Computed values

Br6HgTl4 in P4/mnc | r2SCAN+rVV10 | formation energy -0.86 eV/atom
Cs2LaS4U in P2/m | r2SCAN+rVV10 | nearest neighbours (U–S) 2.85 Å | nearest neighbours (La–S) 2.90 Å | nearest neighbours (Cs–S) 3.48 Å
Ba4PbS5 in I4 | r2SCAN+rVV10 | bulk over shear modulus 1.83 | longitudinal sound speed 4.03 km/s | transverse sound speed 2.27 km/s | mean sound speed 2.52 km/s | Debye temperature 238 K | minimum lattice thermal conductivity 0.48 W/(m K)
O6SnSrTe in P312 | GGA-PBEsol | volume 14.6 Å³/atom
GeO2 in P42/mnm, Br migration by the interstitial mechanism, rutile, charge -1 | HSE | migration barrier (in all three dimensions) 1.04 eV
antifluorite K2O | r²SCAN | volume 21.5 Å³/atom [experiment: volume = 22.22 Å³/atom (diffraction)]
MoSe2 on In2Se3-down | HSE06 with r2SCAN's spin-orbit shift | calculated lower sheet's gap 1.504 eV | calculated upper sheet's gap 1.795 eV
Cl2I4Rb2Tc in C2/m | r2SCAN+rVV10 | quadrupole coupling size (Tc) 16.4 MHz | highest NQR line (Tc) 2.73 MHz | field gradient Vzz (I) 48.2 ×10²¹ V/m² | field gradient's asymmetry (I) 0.11 | quadrupole coupling size (I) 801 MHz | highest NQR line (I) 240 MHz
Mo3V2W2 in C2/m | PET-OMAD-S (machine-learned potential) (remark: without LO-TO splitting) | highest zone-center phonon 274 cm-1
Ni2PdTe3 in P21/m | r2SCAN+rVV10 | reflectance (450 nm) 42 % | reflectance (550 nm) 53 % | reflectance (633 nm) 60 % | reflectance (650 nm) 61 %
F10SrZr2 in C2/c, negative charge carriers (e⁻) | r2SCAN+SOC | Seebeck coefficient at 300 K (doping 1e+18 per cm³) -677 μV/K | Seebeck coefficient at 300 K (doping 1e+19 per cm³) -479 μV/K | Seebeck coefficient at 300 K (doping 1e+20 per cm³) -281 μV/K | Seebeck coefficient at 300 K (doping 1e+21 per cm³) -92 μV/K
HfSiO4 in I41/amd, vacancy of Hf next to interstitial H | HSE (remark: the host may rearrange around v_Hf–H_i(+2); the host may rearrange around v_Hf–H_i(+1)) | transition level above valence band (+2/+1) 0.64 eV | transition level below conduction band (+2/+1) 6.60 eV